Calculations on electron carriers in LiSmGe (lithium samarium germanide) [P6̄2m, no. 189] with HSE yield a S at carrier concentration 1e+20 cm⁻³ and T = 900 K of -68 μV/K and a S at carrier concentration 1e+21 cm⁻³ and T = 900 K of -31 μV/K.

Calculations on Rb2InScS4 [P-3m1] with HISS yield a calculated Eg (direct) of 3.677 eV.

Calculations on ScAgCuIn [F-43m] with v2-sregTM yield a N(E) within ~0.4 eV of EF of 0.384 states/eV per atom.

Calculations on Im-3m W(110) on Pnma ZrPtGe(100), fit 2 with r2SCAN+rVV10 yield an interfacial work of separation of 4.18 J/m^2, a shortest interatomic distance across the interface of 2.71 Å and a contact potential difference Φ(W) − Φ(ZrPtGe) of 1.38 eV.

Calculations on CuCrZrS₄ (copper chromium zirconium sulfide) [Cm, no. 8] with r²SCAN yield a high-frequency edge of the phonon DOS of 396 cm⁻¹, a maximum longitudinal phonon frequency at the Gamma point of 388 cm⁻¹, a first moment of the normalized phonon density of states of 216 cm⁻¹, a Debye temperature from the mean phonon frequency of 414 K, a width of the largest phonon bandgap of 0 cm⁻¹ and a ZPE of 40.2 meV per atom.

With r2SCAN + spin-orbit coupling, we obtain for Sn2TeI2 [R-3m] a r2SCAN-calculated gap including spin-orbit effects of 0.86 eV.

Calculations on Ti₂MnCo₃ intermetallic [P3̄m1, no. 164] with r²SCAN yield a PDOS(EF) of titanium 3d orbitals per eV per atom of Ti of 0.42, a PDOS(EF) of manganese 3d orbitals per eV per atom of Mn of 0.19 and a PDOS(EF) of cobalt 3d orbitals per eV per atom of Co of 0.11.

With GGA-PBEsol, we obtain for Na₄NpO₅ (sodium neptunium oxide) [I4/m, no. 87] a calculated density of 5.223 g/cm3, a mean nearest-neighbour (NN) spacing of 2.160 Å, an a-axis lattice constant of 7.532 Å, a c of 4.584 Å and a mean bond length between the Na site and its 6 nearest neighbours of 2.437 Å. When it is measured, a = 7.535, c = 4.616 Å (298 K, diffraction).